Computed values

According to DFT (r2SCAN), Hf3 N4 Zr1 (Pm3̄m, No. 221) has a computed bandgap energy of 0.0 eV.
According to HSE06@PBE, AlN (F-43m) has a computed bandgap energy of 4.6 eV. When AlN (F-43m) is measured, the band gap is 5.34 eV (zincblende).
According to r2SCAN+rVV10, sodium lanthanum titanate (R32, No. 155) has a computed bandgap energy of 2.5 eV.
According to revPBE, diantimony tritelluride (R3̄m, No. 166) has a computed bandgap energy of 0.0 eV. In the lab, it shows a band gap of 0.28 eV.
At the DFT (PBEsol) level, perovskite KZnF3 (Pm-3m) shows a computed bandgap energy of 3.7 eV.
According to DFT (r2SCAN), LaBe2N2 (I41/amd) has a computed bandgap energy of 0.0 eV.
At the hybrid DFT (HSE06) level, Bi1 Br2 F1 (Cmcm, No. 63) shows a computed bandgap energy of 2.4 eV.
According to PBE0, Mo1 Se4 W1 (P6̄m2, No. 187) has a computed bandgap energy of 2.1 eV. In experiments on Mo0.5W0.5Se2 (monolayer, P63/mmc), the optical gap is 1.65 eV (monolayer, 12 K, photoluminescence).
At the r2SCAN+rVV10 level, Cd1 O2 Sn1 (P4mm, No. 99) shows a computed bandgap energy of 0.7 eV.
At the DFT (r2SCAN) level, Ca1 Mo1 O3 (Pm3̄m, No. 221) (under 20 GPa) shows a computed bandgap energy of 0.0 eV.
According to GW (G₀W₀@PBE), pyrite-type ruthenium(IV) sulfide has a computed bandgap energy of 0.5 eV. Experimentally, RuS2 (Pa-3) has a band gap of 1.4 eV.
According to hybrid DFT (HSE06), open-framework elemental silicon (Si24) (Cmcm, No. 63) has a computed bandgap energy of 1.0 eV. When Si (Cmcm) is measured, the band gap is 1.3 eV (Si24, orthorhombic, direct, approximate value).
At the HSE06@PBE level, Al1 Ga2 P1 Sb2 (I4̄m2, No. 119) shows a computed bandgap energy of 1.1 eV.
At the DFT (r2SCAN) level, Ge1 Ir1 La1 (I4₁md, No. 109) (at the lattice parameters of LaAlGe) shows a computed bandgap energy of 0.0 eV. In experiments on unstrained Ge1 Ir1 La1 (tI12 (LaPtSi), I41md), the band gap is 0 eV (a metal, no gap).
At the hybrid DFT (HSE06) level, Be2 I1 Sb1 (P3m1, No. 156) shows a computed bandgap energy of 1.0 eV.
At the hybrid DFT (HSE06) level, lutetium orthotantalate (P2₁, No. 4) shows a computed bandgap energy of 4.8 eV.